First-principles data

Within r²SCAN with HSE06 band edges, O on N's site in SrBe2N2 in I4/mcm (in the growth that favours it most) (remark: further charges may be stable) is found to have a formation energy at the VBM for charge state +1 of -2.05 eV. Within r²SCAN+rVV10, CsRbHfCl6 in P-31c is found to have an energy above hull (E_hull) of 93 meV atom⁻¹, an atomisation energy per atom of 4.09 eV per atom, a D_calc of 3.19 g/cm³ and a DFT+SOC formation energy of -2.293 eV per atom. the Y6In2O (1 1 0) surface in Fm-3m, cubic (terminated by half a plane of Y, with Y2In2O beneath) was studied in r²SCAN, where its shift of the outer Y atoms toward the vacuum, relative to the slab midplane equals -0.33 Å. Within r²SCAN+D3(BJ)-ATM, vanadium(IV) selenide in R-3m, rhombohedral is found to have a net magnetic moment μ of 0.36 μB/atom. lanthanum hafnium oxynitride in I212121, orthorhombic was studied in r²SCAN, where its r²SCAN energy gap without spin-orbit interaction equals 2.87 eV. In experiments on LaHfO2N (Pnma), the band gap is 3.35 eV. Mg2In in Immm, orthorhombic was studied in r²SCAN, where its unscreened plasma energy of the conduction electrons equals 8.08 eV, its minimum unscreened plasma energy over polarizations equals 7.79 eV, its energy of the lowest-lying plasmon equals 11.39 eV, its Q_LSP (−ε′/ε″) at 633 nm equals 1.4, its absorptance averaged over the solar spectrum in the opaque limit equals 16 % and its visible light transmission (VLT) through a 10 nm film equals 14 %. Within LDA, a sheet of HgTeCl in P-1 (3 layers) is found to have a me* of 0.18 mₑ. SrCuAu4Al2 in R-3m, rhombohedral was studied in r²SCAN, where its width of the hyperbolic region equals 0.37 eV and its absorptive part ε2 of the interband dielectric function averaged from 800 to 2500 nm equals 34. Within r²SCAN, CsIrZnH6 in P312, trigonal is found to have a splitting of the top two valence bands of 0.00 eV. HfAgSi in P-6m2, hexagonal was studied in r²SCAN (remark: metallic, and in good metals electrons carry most of the heat), where its K/G equals 2.71, its longitudinal sound velocity equals 4.59 km/s, its transverse sound velocity equals 2.28 km/s, its average acoustic velocity equals 2.56 km/s, its Debye temperature θD equals 297 K and its amorphous limit of the lattice thermal conductivity equals 0.77 W m⁻¹ K⁻¹. Within optB86b-vdW, litharge (lead monoxide) is found to have an average volume per atom of 20.3 Å^3/atom. In experiments on it, the volume is 19.63 Å³/atom (78 K, diffraction). GeSi2Se6 in C2/c, monoclinic was studied in r²SCAN+rVV10, where its net magnetic moment μ equals 0.00 μB/atom.